{"compound": "CuZnS₂", "space_group": "P3̄m1", "method": "r²SCAN+rVV10", "volume [Å³ per atom]": 17.9}
{"compound": "KCaSb", "space_group": "Pnma", "method": "DFT-PBE", "volume [Å³ per atom]": 36.7}
{"compound": "CaGa₂Br₅Cl", "space_group": "P2₁2₁2₁", "method": "DFT-r2SCAN", "volume [Å³ per atom]": 31.4}
{"compound": "antiperovskite Sc₃BIn", "space_group": "Pm3̄m", "measured": "volume = 18.96 Å³/atom (diffraction)", "method": "DFT-PBEsol", "volume [Å³ per atom]": 20.0}
{"compound": "TiInN₂", "space_group": "P4/nmm", "system": "2:2 superlattice", "method": "DFT-PBEsol", "volume [Å³ per atom]": 11.0}
{"compound": "ZnBe₂O₃", "space_group": "Imm2", "method": "DFT-r2SCAN", "volume [Å³ per atom]": 8.2}
{"compound": "SrRuP", "space_group": "P4/nmm", "method": "r²SCAN+rVV10", "volume [Å³ per atom]": 24.0}
{"compound": "Hf₂CN", "space_group": "R3m", "method": "DFT-PBE", "volume [Å³ per atom]": 15.2}
{"compound": "In4AsP3", "space_group": "P-43m", "method": "MACE-MPA-0 (machine-learned potential)", "volume [Å³ per atom]": 27.4}
{"compound": "Lu", "space_group": "P6₃/mmc", "system": "uniaxial strain ε = -1% along [0001]", "measured": "unstrained Lu (P63/mmc): volume = 29.69 Å³/atom (diffraction)", "method": "DFT-r2SCAN", "volume [Å³ per atom]": 28.8}
{"compound": "CaSi2", "space_group": "Fm-3m", "measured": "CaSi2 (P-3m1): volume = 22.25 Å³/atom (diffraction)", "method": "DFT-r2SCAN", "volume [Å³ per atom]": 24.1}
{"compound": "InAlPAs", "space_group": "R3m", "method": "GFN1-xTB (tight binding)", "volume [Å³ per atom]": 23.6}